| Crystal | Symmetry | Theory | Result | experimental value |
|---|---|---|---|---|
| NiPd3Si8 | Pm-3m | DFT-PBEsol | linear CTE α_avg (300 K) 9.658 10⁻⁶/K; heat-capacity-weighted average of the mode Grüneisen parameters at 300 K 1.720; constant-pressure heat capacity (Cp) at 300 K 274.0 J/(mol K); S(298.15 K) 320.8 J/(mol K) | - |
| Ca2Mg3CdSb4 | Cm | DFT-PBEsol | linear CTE α_avg (300 K) 14.17 10⁻⁶/K; heat-capacity-weighted average of the mode Grüneisen parameters at 300 K 1.288; constant-pressure heat capacity (Cp) at 300 K 242.1 J/(mol K); S(298.15 K) 383.8 J/(mol K) | - |
| C | Fd-3m | PET-OMAD-S (machine-learned potential) | linear CTE α_avg (300 K) 1.263 10⁻⁶/K; heat-capacity-weighted average of the mode Grüneisen parameters at 300 K 0.834; constant-pressure heat capacity (Cp) at 300 K 6.519 J/(mol K); S(298.15 K) 2.455 J/(mol K) | linear thermal expansion coefficient 1 10⁻⁶/K (diamond, 300 K, type IIa), Grüneisen parameter 1.1 (diamond, derived from expansion, compressibility and heat capacity), heat capacity 6.06 J/(mol K) (diamond, 298 K), standard entropy 0.568 cal/(mol K) (diamond, 298 K) |
| TiVRu2 | P4/mmm | DFT-PBEsol | linear CTE α_avg (300 K) 7.441 10⁻⁶/K; heat-capacity-weighted average of the mode Grüneisen parameters at 300 K 1.966; constant-pressure heat capacity (Cp) at 300 K 96.00 J/(mol K); S(298.15 K) 116.32 J/(mol K) | - |
| Mg2SnGeAs4 | I-4 | DFT (r2SCAN) | linear CTE α_avg (300 K) 4.825 10⁻⁶/K; heat-capacity-weighted average of the mode Grüneisen parameters at 300 K 0.559; constant-pressure heat capacity (Cp) at 300 K 185.44 J/(mol K); S(298.15 K) 265.68 J/(mol K) | - |
| Y2VAsO8 | I-4m2 | DFT (r2SCAN) | linear CTE α_avg (300 K) 3.842 10⁻⁶/K; heat-capacity-weighted average of the mode Grüneisen parameters at 300 K 0.691; constant-pressure heat capacity (Cp) at 300 K 220.7 J/(mol K); S(298.15 K) 223.9 J/(mol K) | - |
| 1T-PdTe2 | - | PET-OMAD-S (machine-learned potential) | linear CTE α_avg (300 K) 14.69 10⁻⁶/K; heat-capacity-weighted average of the mode Grüneisen parameters at 300 K 1.946; constant-pressure heat capacity (Cp) at 300 K 74.52 J/(mol K); S(298.15 K) 124.11 J/(mol K) | linear thermal expansion coefficient 12 10⁻⁶/K (Cd(OH)2 (C6) type, along a, 293 to 847 K, high-temperature X-ray diffraction), heat capacity 18.31 cal/(mol K) (298 K), standard entropy 30.25 cal/(mol K) (298 K) |
| xenotime YPO4 | - | PET-OMAD-S (machine-learned potential) | linear CTE α_avg (300 K) 4.670 10⁻⁶/K; α⊥c(300 K) 4.259 10⁻⁶/K; linear thermal expansivity along c at 300 K 5.490 10⁻⁶/K; heat-capacity-weighted average of the mode Grüneisen parameters at 300 K 0.826; constant-pressure heat capacity (Cp) at 300 K 101.22 J/(mol K); S(298.15 K) 94.68 J/(mol K) | linear thermal expansion coefficient 5.7 10⁻⁶/K (zircon, 298 to 1273 K, dilatometer), linear thermal expansion coefficient 6 10⁻⁶/K (zircon, along c, 293 to 1293 K, high-temperature XRD), heat capacity 99.24 J/(mol K) (298.15 K, experimental value quoted from Gavrichev et al. 2010), standard entropy 93.84 J/(mol K) (298.15 K, experimental value quoted from Gavrichev et al. 2010) |